First-principles data

| compound | symmetry | case | method | remark | result | observed |
|---|---|---|---|---|---|---|
| Mn2Ta | #194 | - | PBEsol+DMFT at 600 K with a fixed double counting | - | magnetic-ion contribution to the states at the poorer edge of the DMFT gap (0 if there is no gap or a wide band sets it) 0.00 % | - |
| Ba3AgSb2O9 | P-3m1 | - | r2SCAN | - | Ag 4d contribution to N(EF) in states per eV per Ag atom 0.50; Ba 5d contribution to N(EF) in states per eV per Ba atom 0.002; Sb 5s contribution to N(EF) in states per eV per Sb atom 0.010; Sb 5p contribution to N(EF) in states per eV per Sb atom 0.012; O 2p contribution to N(EF) in states per eV per O atom 0.062 | - |
| Zn3Co4Mn2 | #164 | - | r2SCAN | - | λ at the reflectance dip 580 nm; minimum reflectance of the dip 46 % | - |
| CaZrP2 | - | (11-20) film, about 9 Å thick (on the ordered crystal's own axes), with Mg for the outermost Ca | HSE06 | - | theoretical minimum direct band gap 0.220 eV | - |
| α-Al2O3 | #167 | gadolinium on the aluminum site | r2SCAN with HSE06 band edges | - | PL FWHM (300 K, electron capture, initial charge +1) 0.90 eV | - |
| PrNbO4 | C2/c | at 600 K | r2SCAN | - | lattice thermal conductivity along the a axis 2.1 W m-1 K-1; lattice contribution to the b-axis thermal conductivity 1.7 W m-1 K-1; κL,c 2.2 W m-1 K-1 | - |
| SnAgAu | #129 | - | PBEsol | - | softest optical mode frequency at q = 0 (negative if unstable) 41.93 cm^-1; basal-plane resistivity due to electron-phonon scattering at 300 K 9.696 micro-ohm cm; c-axis electron-phonon resistivity at 300 K 12.21 micro-ohm cm; electron-phonon mass enhancement parameter λ 0.494; 300 K electron mean free path 10.02 nm | - |
| SnIrGe | #216 | - | r2SCAN | metallic, and in good metals electrons carry most of the heat | Pugh's ratio B/G 5.50; longitudinal acoustic velocity 3.98 km s⁻¹; transverse speed of sound 1.52 km s⁻¹; mean acoustic wave velocity 1.73 km s⁻¹; Debye temperature 191 K; κ_min 0.54 W m-1 K-1 | - |
| InIrNb | #189 | - | PBEsol+DMFT | - | largest long-lived d-shell local moment in the paramagnetic state 0.020 μ_B; largest instantaneous d-electron local moment 1.732 μ_B; quasiparticle mass enhancement factor m*/mb 1.072 | - |
| OsY2LiO6 | #14 | - | r2SCAN | - | EFG Vzz (Li) -0.063 ×10²¹ V/m²; EFG asymmetry (Li) 0.90; absolute value of eQV_zz/h at the lithium nucleus 0.061 MHz; highest zero-field quadrupole resonance frequency of the Li nuclei 0.035 MHz; EFG Vzz (Y) -8.11 ×10²¹ V/m²; EFG asymmetry (Y) 0.52 | - |
| Sn2Zn2As3P | #5 | temp. 300 K | r2SCAN+rVV10 | - | lattice thermal conductivity along the a axis 19 W m-1 K-1; lattice contribution to the b-axis thermal conductivity 19 W m-1 K-1; κL,c 18 W m-1 K-1 | ZnSnP0.5As1.5 (alloy, I-42d): thermal conductivity = 2.8 W/(m K) (300 K, flash thermal diffusivity) |
| Sn7Hf3Pb10O30 | #146 | - | r2SCAN+rVV10 | - | theoretical band-gap energy 2.7 eV | - |
| AlCuIrZr | #215 | - | LDA | - | DOS within ~0.4 eV of EF 0.581 states/eV per atom; ΔE relative to the F-43m configuration 66.29 meV per atom | - |
| wurtzite InSb | #186 | mobile electrons | r2SCAN + spin-orbit coupling | The undoped crystal's own electrons and holes change the coefficient by 10 μV/K or more up to 10¹⁸ per cm³ at 600 K and up to 10¹⁹ at 900 K, and the second set's often at heavier doping and lower temperature too. Those values hang on the gap, and on giving electrons and holes the same relaxation time. r2SCAN can close a real gap. HSE06 gives these bands a gap of 0.12 eV | peak thermoelectric power factor per relaxation time at 600 K for a thermopower magnitude of 100 μV/K or more 6.3 ×10¹⁰ W/(m K² s) | - |
| Zn5Y4Ca | #123 | - | r2SCAN | - | K0 58 GPa | - |
| Ga2Sr3As4 | #15 | - | r2SCAN+rVV10 | - | elastic stiffness C46 -2.1 GPa | - |